| Crystal | Space group | Case | observed | Theory | Volume [Å³/atom] |
|---|---|---|---|---|---|
| Rb2TeI6 | Fm-3m | - | - | HSE06 hybrid DFT | 46.2 |
| titanium tungsten nitride TiW3N4 | P-6m2 | - | - | DFT-LDA | 9.7 |
| zirconium nickel silicide ZrNiSi | I4/mmm | - | - | r2SCAN meta-GGA | 15.1 |
| cubic PbHfO3 | - | - | PbHfO3 (Pbam): volume = 14.10 Å³/atom (100 K, diffraction) | MS2 | 14.0 |
| intermetallic Ni8Pd6Cu | P-1 | - | - | r2SCAN meta-GGA | 12.6 |
| C8H4N2Se2 | P21/c | at a pressure of 0.5 GPa | - | r²SCAN+D3(BJ) | 11.8 |
| SnSiGe2 | P-4m2 | - | - | DFT (PBEsol) | 24.6 |
| RbLaNb6Cl18 | R3 | - | - | r²SCAN+rVV10 | 25.0 |
| FrCdCmSe3 | Cmcm | - | - | r²SCAN+rVV10 | 32.6 |
| gold chloride AuCl3 | P21/c | at a pressure of 1.5 GPa | AuCl3 (P21/c) at ambient pressure: volume = 26.81 Å³/atom (diffraction) | rev-vdW-DF2 | 24.0 |
| intermetallic Ba2Au3Zn | Imm2 | - | - | r²SCAN+rVV10 | 27.5 |
| Pt4AgZn3 | I4/mmm | - | - | DFT (PBEsol) | 14.4 |
| hafnium platinum silicide HfPtSi | Pnma | - | volume = 15.91 Å³/atom (diffraction) | DFT (PBEsol) | 15.7 |
| lanthanum tantalum vanadium oxide La3TaV2O9 | P21/c | - | - | r²SCAN+U | 12.9 |
| Mg2RhPd2Zn5 | P4/mbm | - | - | r2SCAN meta-GGA | 15.4 |
| intermetallic Ho3Pt | Pnma | - | - | r2SCAN meta-GGA | 26.8 |
| hafnium vanadium niobium nitride Hf2VNbN4 | P3m1 | - | - | r2SCAN meta-GGA | 10.6 |
| ordered Mo0.5W0.5Cr2 | Pmma | 2:2 superlattice | - | r2SCAN meta-GGA | 12.8 |
| potassium silver terbium fluoride K5Ag8TbF32 | P422 | - | - | HSE06 hybrid DFT | 17.1 |
| GaAlS2Se | Cm | -0.5% isotropic strain within the (100) plane | - | HSE12 | 23.0 |
| cesium rubidium cadmium fluoride CsRb2CdF5 | Immm | - | - | DFT (PBEsol) | 20.7 |
| sodium thallium cobalt fluoride Na3Tl3CoF8 | R-3m | - | - | r²SCAN+U | 16.6 |
| strontium gold oxide SrAu2O2 | I41/amd | - | - | LDA+U | 16.4 |
| In2B2N3Sb | Imm2 | - | - | PET-OMat-S (machine-learned potential) | 19.3 |
| AgAuZnGeTe4 | I-4 | - | - | PET-OMAD-S (machine-learned potential) | 29.8 |
| intermetallic TaRhCo | P63/mmc | +3% isotropic strain within the (0001) plane | - | rSCAN | 14.2 |
| SmCH | C2/m | - | - | r2SCAN meta-GGA | 14.1 |
| Cd4Hg2S3TeSe2 | Cm | -2.4% isotropic strain within the (001) plane | - | DFT (PBEsol) | 26.7 |
| Fe5Ni4 | I4/mmm | - | - | r2SCAN meta-GGA | 11.3 |
| Li2CeCoH8 | P-3m1 | - | - | r2SCAN meta-GGA | 8.4 |
| MnPo | P4/nmm | - | - | r²SCAN+rVV10 | 30.6 |
| manganese ruthenium arsenide MnRuAs | P4/nmm | - | MnRuAs (P-62m): volume = 14.76 Å³/atom (diffraction) | r2SCAN meta-GGA | 15.9 |